Computed values

With PBEsol, we obtain for delafossite AgInO2 (R-3m) a mean atomic volume of 14.7 Å3/atom. In the lab, it shows a volume of 14.63 Å³/atom (diffraction). Calculations on CuSn2 (Fm-3m) with PET-MAD-S 1.6 (machine-learned potential) yield a mean atomic volume of 22.5 Å3/atom. With PBEsol, we obtain for Hf5Ga3 (P6_3/mcm) (+1.6% isotropic strain within the (0001) plane) a mean atomic volume of 19.6 Å3/atom. As measured, unstrained Hf5Ga3 (P63/mcm) has a volume of 19.48 Å³/atom (diffraction). With PET-OMat-S (machine-learned potential), we obtain for ZrZn2Ga (Fm-3m) a mean atomic volume of 17.2 Å3/atom. Calculations on SrCuO2 (P6/mmm) with r2SCAN+U yield a mean atomic volume of 16.0 Å3/atom. Calculations on ScAuAg (I4mm) (uniaxial [110] strain of +2%) with OFR2 yield a mean atomic volume of 18.2 Å3/atom. Calculations on CsKGeSe2S (C2/m) with r2SCAN+rVV10 yield a mean atomic volume of 32.4 Å3/atom. With PET-OMat-S (machine-learned potential), we obtain for Sc2Ir2Zn (Immm) a mean atomic volume of 17.8 Å3/atom. With r2SCAN, we obtain for La3Zn3Si (Imm2) a mean atomic volume of 25.7 Å3/atom. Calculations on In2Te5(I) (Cc) with HSE06+D3(BJ) yield a mean atomic volume of 32.3 Å3/atom. Experiment gives In2Te5 (C2/c) a volume of 35.19 Å³/atom (diffraction). With r2SCAN+rVV10, we obtain for BiGeNbSe6 (C2/c) a mean atomic volume of 27.1 Å3/atom. With r2SCAN, we obtain for BaSrCe2O6 (P2_1/m) a mean atomic volume of 16.6 Å3/atom.